[HSE06] ZnCu2In2S5 (P1, triclinic): calculated bandgap = 0.99 eV
[rev-vdW-DF2] Ga2AlInSe6 (Cm, monoclinic): calculated bandgap = 1.06 eV
[HSE06] CaHfN2 (P4/nmm): calculated bandgap = 2.85 eV
[HSE06] Ti3VO8 (Immm), -1.5% biaxial strain in the (100) plane: calculated bandgap = 2.47 eV
[B3PW91] InAlSb2 (R3m, rhombohedral), biaxially strained by -1.5% in the (0001) plane: calculated bandgap = 1.41 eV
[OFR2] Mo2ReSSe5 (Cm, monoclinic): calculated bandgap = 0.00 eV
[DD-r2SCANH with spin-orbit coupling] Y3InO6 (R-3, rhombohedral): calculated bandgap = 6.38 eV [measured: Y1.5In0.5O3 (alloy, Ia-3): band gap = 4.7 eV (film, UV-vis transmission)]
[HSE06] PbCl2-type thorium disulfide: calculated bandgap = 1.84 eV
[HSE06] AgCuAl3(10-10) surface (P-3m1, trigonal), film 11.0 angstroms in thickness: calculated bandgap = 0.00 eV
[WC] NpIr2Si2 (P4/nmm, tetragonal) (remark: not the ground state): calculated bandgap = 0.00 eV
[r2SCAN] Ti2NiPd (Pmm2, orthorhombic): calculated bandgap = 0.00 eV
[r2SCAN] YPd12Sn3 (P4/mmm, tetragonal): calculated bandgap = 0.00 eV
[HSE06] Mg2Ga2Se4S (P-3m1, trigonal): calculated bandgap = 1.63 eV
[HSE06] MgSnF6 (magnesium hexafluorostannate) (P4/mmm, tetragonal), P4/mmm-ordered, unlike-pair fraction 67%: calculated bandgap = 5.32 eV
[HSE06] TiMoMgC (P63mc): calculated bandgap = 0.00 eV
[DD-r2SCANH] HgInBr4 (P-1, triclinic), using the HgGaBr4 cell parameters: calculated bandgap = 3.93 eV
[HSE06] Pb4SnTe5 (C2/m): calculated bandgap = 0.92 eV [measured: Pb0.8Sn0.2Te (alloy, Fm-3m): band gap = 0.21 eV (300 K, p-type, electrolyte contact, near-surface region, capacitance-voltage extrapolation)]
[HSE06] AlGeF5 (Immm, orthorhombic): calculated bandgap = 5.20 eV
[HSE06] SrMnNiGa2 (C2): calculated bandgap = 0.00 eV
[HSE06] Ba2SrGa2O6 (I4/mmm): calculated bandgap = 2.65 eV
[HSE06] BaMg2Cd3 (P4/mmm, tetragonal), using the BaMg2Au3 cell parameters: calculated bandgap = 0.00 eV
[HSE06] Ba4AmIr3O12 (C2/m, monoclinic): calculated bandgap = 0.12 eV
[r2SCAN] BaPdPtAl2 (P4/nmm): calculated bandgap = 0.00 eV
[HSE06] Rb3LaTb2Se6 (C2/m, monoclinic) (remark: 4f levels left out): calculated bandgap = 2.80 eV
[HSE06] BIBO (bismuth triborate): calculated bandgap = 5.29 eV [measured: band gap = 4.55 eV (single crystal)]
[HSE06] HfTiMnCo (P4mm): calculated bandgap = 0.00 eV
[r2SCAN+U] Fe3O4 (P21): calculated bandgap = 0.28 eV
[LDA] Ba3Ta2O8 (R-3m, rhombohedral): calculated bandgap = 4.36 eV
[RS-DDH] Sr2Ta2O7 (strontium pyrotantalate) (Cmcm, orthorhombic), at 5 gigapascals: calculated bandgap = 5.13 eV [measured: Sr2Ta2O7 (Cmcm) at ambient pressure: band gap = 4.5 eV]
[vdW-DF-cx] Sr2Ir2AlSi (P4mm, tetragonal), ε_biax = -4.5% in the (001) plane, all other strains zero: calculated bandgap = 0.00 eV
[HSE06] Cs2UCl4F2 (P-1, triclinic): calculated bandgap = 3.63 eV
[HISS] CrNi3Se2S2 (Cmm2, orthorhombic): calculated bandgap = 0.00 eV